Simulation summary

Γ-Zn9Fe4 by r²SCAN -> V/N 13.5 Å^3/atom
LaAg2Ca [No. 225] by PET-OMAD-S (machine-learned potential) -> V/N 25.8 Å^3/atom
AgLaPbSe3 [No. 11] by r²SCAN -> V/N 28.3 Å^3/atom
InTlNa2F6 [No. 146] by r²SCAN -> V/N 15.9 Å^3/atom
RuCo3 [No. 194] by r²SCAN -> V/N 11.6 Å^3/atom
rock-salt VO [Fm-3m] by r²SCAN -> V/N 9.8 Å^3/atom; vs observed: volume = 8.57 Å³/atom (diffraction)
IrCu2GdSr2O8 [No. 123] by r²SCAN -> V/N 12.2 Å^3/atom
ordered Sn0.25Ge0.75S [No. 6], (001) biaxial strain, ε = -1.2% by rVV10 -> V/N 22.7 Å^3/atom
KH4F5 [No. 88] by r²SCAN -> V/N 12.3 Å^3/atom
ZnBa2As2 [No. 72] by WC -> V/N 29.8 Å^3/atom; vs observed: volume = 30.14 Å³/atom (200 K, diffraction)
delafossite PdCoO2 [R-3m], +1.5% uniaxial strain along [0001] by GGA-PBEsol -> V/N 10.1 Å^3/atom
Ti2MgO4 [No. 1] by r2SCAN+U -> V/N 11.1 Å^3/atom
Th3N4 [No. 166] by r2SCAN+rVV10 -> V/N 16.8 Å^3/atom; vs observed: volume = 16.94 Å³/atom (diffraction)
NbGe2 [P6222] by r²SCAN -> V/N 16.2 Å^3/atom
SnPtS [No. 198] by r²SCAN -> V/N 19.6 Å^3/atom
VCa6N5 [No. 193] by r²SCAN -> V/N 17.3 Å^3/atom